At the DFT (r2SCAN) level, Zr3RhIr2 (Immm) shows a volume of 18.3 Å³/atom.
According to MACE-MPA-0 (machine-learned potential), MnP-type NiSi (Pnma) has a volume of 12.1 Å³/atom. Experiment gives it a volume of 12.10 Å³/atom (diffraction).
At the DFT (r2SCAN) level, Ti2NAs (#160) shows a volume of 12.8 Å³/atom.
At the r²SCAN+rVV10 level, Na2CdGe2Se6 (#9) shows a volume of 27.1 Å³/atom. In the lab, Na2CdGe2Se6 (Cc) shows a volume of 27.11 Å³/atom (296 K, diffraction).
At the DFT (r2SCAN) level, Y2IrGa (#11) shows a volume of 22.5 Å³/atom.
At the DFT (r2SCAN) level, BaPd3In5 (#63) shows a volume of 24.0 Å³/atom.
At the DFT (r2SCAN) level, diaboleite (H4Pb2CuO4Cl2) shows a volume of 14.6 Å³/atom. Measurements on H4Pb2CuO4Cl2 (P4mm) find a volume of 14.63 Å³/atom (diffraction).
At the r²SCAN+rVV10 level, Ba2SnBi2 (#36) shows a volume of 39.6 Å³/atom.
According to MACE-MPA-0 (machine-learned potential), Zr4AsC2S (#187) has a volume of 16.0 Å³/atom.
According to DFT (r2SCAN), Ag3Zn5Al3 (#156) has a volume of 15.5 Å³/atom.
At the WC level, lead iodide (#62) shows a volume of 36.7 Å³/atom. Experiment gives PbI2 (R-3m) a volume of 41.84 Å³/atom (diffraction).
According to OFR2, PdIn2 (#166) has a volume of 20.4 Å³/atom.
At the r²SCAN+SOC level, CuAl2-type Ta2Ni (-1% equibiaxial strain in (100)) shows a volume of 15.3 Å³/atom. When unstrained Ta2Ni (I4/mcm) is measured, the volume is 15.69 Å³/atom (diffraction).
At the hybrid DFT (HSE06) level, Mg3Zr2 (#166) (+3% equibiaxial strain in (0001)) shows a volume of 24.7 Å³/atom.
According to r²SCAN+rVV10, Ac2Cu (#62) has a volume of 33.7 Å³/atom.
According to r²SCAN+rVV10, K3BaHf2W2O12 (#115) has a volume of 13.1 Å³/atom.
According to r²SCANh, HgTeO3 (P-1) has a volume of 15.8 Å³/atom.
According to r²SCAN+rVV10, KTlBa2I6 (#146) has a volume of 50.6 Å³/atom.
According to r²SCAN+rVV10, Tl4SnS3 (#33) has a volume of 27.5 Å³/atom. In experiments on Tl4SnS3 (P4/ncc), the volume is 27.26 Å³/atom (diffraction).
According to DFT (r2SCAN), KMnTeO6 (#149) has a volume of 14.8 Å³/atom.
According to r²SCAN+rVV10, RbErO2 (#166) has a volume of 16.4 Å³/atom. Measurements on it find a volume of 16.66 Å³/atom (diffraction).
According to PET-OMat-S (machine-learned potential), Cu2In2Se3S (#5) has a volume of 24.4 Å³/atom.
According to hybrid DFT (HSE06), ZrNi2P2 (#139) has a volume of 12.7 Å³/atom.
At the DFT (r2SCAN) level, Cu3Au8Ga2 (#10) shows a volume of 17.3 Å³/atom.
At the DFT (r2SCAN) level, ScTi14Re5OsB18 (#38) shows a volume of 10.6 Å³/atom.
At the DFT (PBEsol) level, BaCo3Cu2 (#191) shows a volume of 15.0 Å³/atom.
At the DFT (PBEsol) level, aluminum monoxycarbide (#115) shows a volume of 11.1 Å³/atom.
According to vdW-DF2, cubic perovskite rubidium cobalt fluoride has a volume of 15.1 Å³/atom.
At the DFT (r2SCAN) level, TiCr2Ni9 (#123) shows a volume of 11.1 Å³/atom.
According to TPSS, Al3AsSb2 (#119) (-3.6% equibiaxial strain in (001)) has a volume of 26.5 Å³/atom.
According to r²SCAN+rVV10, CaIn2Te4 (I4/m) has a volume of 36.2 Å³/atom.
At the optB86b-vdW level, WOF4 (P-1) shows a volume of 14.5 Å³/atom. Experimentally, WOF4 (C2/m) has a volume of 14.86 Å³/atom (diffraction).